First-principles data

In experiments on HgS (F-43m), the optical gap is 0.54 eV (film, absorption edge from transmission and reflection). According to QSGW, beta-HgS (F-43m) has a computed energy band gap of 0.7 eV.
According to HSE, tetragonal Ba1 Mg2 O8 V2 (#142) has a computed energy band gap of 5.2 eV.
According to HSE, NH4PO2F2 (Pnma) has a computed energy band gap of 7.4 eV.
At the r²SCAN level, cubic Cu1 Fe4 Zr1 (#216) shows a computed energy band gap of 0.0 eV.
In experiments on bulk Bi2S3 (Pnma), the band gap is 1.3 eV (298 K). At the HSE level, the (0001) facet of rhombohedral bismuth trisulfide (#167) (slab thickness = 6.2 Å) shows a computed energy band gap of 1.7 eV.
According to DFT-LDA, tetragonal Ge1 Li2 N2 (#139) has a computed energy band gap of 1.1 eV.
At the r²SCAN level, orthorhombic Au2 Ge1 Mg5 (#55) shows a computed energy band gap of 0.0 eV.
According to HSE, Pr3OsI3 (P21/m) (remark: 4f levels left out) has a computed energy band gap of 0.4 eV.